Computed values

Li2HfO3 (space group C2/c), Nd on Li's site, site 4e at 0 0.24 0.25, in the growth that favours it most | r2SCAN with HSE06 band edges | defect formation energy ΔHD,q (q = -4, EF = EV): 26.98 eV
Rh2OS2 (space group Pbcn) | r2SCAN+rVV10 | E_f: -0.74 eV/atom
SbSc2Se (001) surface (space group Pmmn) | r²SCAN | surface energy σ: 0.75 J m-2
ScPt2Zn intermetallic (space group Pmmn) | r²SCAN | plasma energy ħω_p: 5.74 eV | Fermi velocity vF (rms): 7.33 ×10⁵ m/s | interconnect figure of merit ρλ: 11.5 ×10⁻¹⁶ Ω m² | minimum plasma energy ħω_p: 4.54 eV | largest intraband plasma frequency: 6.85 eV | figure of merit ρλ along the optimal transport axis: 8.47 ×10⁻¹⁶ Ω m²
strontium zinc titanium oxide SrZnTi2O6 (space group C2/c), (110) slab, top layer O, then Sr | r²SCAN | surface energy σ: 0.76 J m-2
strontium indium silicide Sr2InSi2 (space group Cmmm) | r²SCAN | interband ε2 at 3 eV: 10 | interband ε2 at 5 eV: 5.0
scandium gold silicide ScAuSi (space group P-6m2) | r²SCAN | interband ε2 at 3 eV: 18 | interband ε2 at 5 eV: 10
Sr2Pd6BP (space group R-3m) | r²SCAN | ρλ product along the least favorable axis: 26.1 ×10⁻¹⁶ Ω m²
ScRh2Sn intermetallic (space group P4/mmm) | r²SCAN | unscreened Drude plasma energy: 4.32 eV | minimum unscreened plasma energy over polarizations: 2.97 eV | lowest plasmon excitation energy: 12.15 eV | total solar absorptance of an opaque surface: 48 % | daylight transmittance of a 10 nm film: 25 % | hyperbolic window width: 0.00 eV
H2O10S2U (space group P2_1/c) | r2SCAN shifted to the HSE06 gap + spin-orbit coupling | n(0): 1.61 | optical dielectric constant: 2.60 | n(589 nm): 1.63 | optical anisotropy Δn in the long-wavelength limit: 0.057 | birefringence Δn at 589 nm: 0.055 | reciprocal dispersive power: 48
C10H8Er2N4O14S (space group C2/c) | r2SCAN+rVV10 | 5d orbital population per Er atom (occupied states): 1.2 | occupied Er 5d band centre relative to the VBM: -4.11 eV | 2p orbital population per C atom (occupied states): 2.3 | occupied C 2p band centre relative to the VBM: -5.48 eV | 2p orbital population per O atom (occupied states): 4.8 | occupied O 2p band centre relative to the VBM: -3.21 eV
potassium strontium beryllium fluoride K2SrBe2F8 (space group R-3m) | r2SCAN shifted to the HSE06 gap | ordinary-ray index of refraction at a wavelength of 589 nm: 1.42 | real part of the refractive index for E ∥ c at 589 nm: 1.43
Ag12O16Re4SeTe3 (space group R3) | r²SCAN | density: 6.21 g/cm³ | energy relative to competing phases: 47 meV/atom | cohesive energy: 4.22 eV/atom
strontium gold fluoride SrAuF6 (space group P-1), calculated at 300 K | r²SCAN | median vg (heat carriers, highest-κ direction): 1.6 km/s | median τph (heat carriers, highest-κ direction): 2.6 ps
lithium copper gallium telluride LiCuGa2Te4 (space group I-4) | r2SCAN+rVV10 shifted to the HSE06 gap | computed onset energy in excess of the band gap Eg: 0.13 eV | photon energy at which the direct absorption coefficient reaches 10 μm⁻¹: 2.46 eV | α at 589 nm (direct transitions only): 3.1 per μm | ideal PCE at 0.5 μm absorber thickness (direct transitions only): 22.6 %
C2Nb4SSi (space group P-6m2) | r²SCAN | reflectivity (450 nm): 49 % | reflectivity (550 nm): 54 % | reflectivity (633 nm): 59 % | reflectivity (650 nm): 60 %
AsGaN2Sb2 (space group P3m1) | HSE06 (remark: doubtful) | directionally averaged hole effective mass (harmonic mean): 0.456 m_0
Pm-3m PdCu3(100) on R-3c Al2O3(11-23) | r2SCAN+rVV10 with HSE06 band edges (remark: this method failed a lab check: a barrier's change between two metals on one substrate) | φBn: 4.69 eV | φBp: 3.50 eV
tantalum iron boride TaFe2B2 (space group Pmc2_1), (120) slab | r²SCAN | surface energy σ: 2.73 J m-2
lithium radium rhenium oxide LiRa2ReO6 (space group Fm-3m) | r²SCAN | dNN(Re–O): 1.89 Å | dNN(Li–O): 2.26 Å | dNN(Ra–O): 2.94 Å
SrPbGe2O6 (space group Fm-3m), -1.5% uniaxial strain along [111] | LDA | E_strain: 2.969 meV/atom | uniaxial stress σ (positive in tension): -5.768 GPa
OS3Sn4 (space group Pmn2_1) | r2SCAN+rVV10 | electric field gradient (EFG) Vzz at oxygen nuclei: -7.22 ×10²¹ V/m² | ηQ(O): 0.14 | absolute value of the nuclear quadrupole coupling constant of oxygen: 4.47 MHz | highest zero-field quadrupole resonance frequency of the O nuclei: 1.33 MHz
amorphous Si50B25Li25 oxide | r2SCAN+rVV10 (remark: a learned potential made the glass) | electronic dielectric constant: 2.27 | static dielectric constant: 5.29
antifluorite Mg2Sn (space group Fm-3m) | AM05 | compression modulus: 43 GPa; vs observed: bulk modulus = 41.66 GPa (298 K, adiabatic)
potassium indium molybdenum oxide KInMo2O8 (space group P-3m1) | PET-MAD-S 1.6 (machine-learned potential) (remark: without LO-TO splitting) | highest phonon wavenumber at q = 0 (without LO–TO splitting): 965 cm-1
ordered Mg0.9375Zn0.0625O (space group P4/mmm) | r²SCAN | F_vib including zero-point energy at 50 K: 73 meV/atom | F_vib including zero-point energy at 100 K: 73 meV/atom | F_vib including zero-point energy at 200 K: 68 meV/atom | F_vib including zero-point energy at 298 K: 57 meV/atom | F_vib including zero-point energy at 600 K: -11 meV/atom | F_vib including zero-point energy at 1000 K: -158 meV/atom
Ru2Co2NiAl5 intermetallic (space group Amm2) | PBEsol (remark: without LO-TO splitting) | highest phonon wavenumber at q = 0 (without LO–TO splitting): 403 cm-1
Fe3H6O14PPbS (space group R3m) | r2SCAN+U | √⟨u²⟩ per Cartesian component for Pb at 298 K: 0.158 Å | √⟨u²⟩ per Cartesian component for Fe at 298 K: 0.079 Å | √⟨u²⟩ per Cartesian component for H at 298 K: 0.147 Å | √⟨u²⟩ per Cartesian component for P at 298 K: 0.077 Å | √⟨u²⟩ per Cartesian component for S at 298 K: 0.075 Å | √⟨u²⟩ per Cartesian component for O at 298 K: 0.098 Å
Sr2CaBi2 intermetallic (space group Cmc2_1) | PBEsol | longest Bi–neighbour distance in the first coordination sphere: 3.884 Å
hafnium disulphide (HfS2) (space group P-3m1), at the lattice parameters of HfSe2 | r2SCAN+D3(BJ) (remark: without LO-TO splitting) | highest phonon wavenumber at q = 0 (without LO–TO splitting): 312 cm-1; vs observed: unstrained HfS2 (1T, P-3m1): highest zone-centre phonon = 340.2 cm⁻¹ (300 K, Raman scattering)
sodium gallium tin chloride NaGaSn2Cl6 (space group R3) | r2SCAN+rVV10 | dNN(Sn–Cl): 2.60 Å | dNN(Na–Cl): 2.83 Å | dNN(Ga–Cl): 2.96 Å
germanium monotelluride (GeTe) (space group P3m1) | r2SCAN+rVV10 | 5p orbital population per Te atom (occupied states): 4.0 | band center ε_5p − EF of occupied Te states: -3.56 eV